- wolframite InTaO4 (space group P2/c), -1% biaxial strain in the (001) plane: DFT (PBEsol) volume 12.0 Å³ per atom [expt.: unstrained InTaO4 (P2/c): volume = 11.98 Å³/atom (diffraction)]
- WTiSi₂ (tungsten titanium silicide) (space group P2₁/m): PET-OMat-S (machine-learned potential) volume 14.5 Å³ per atom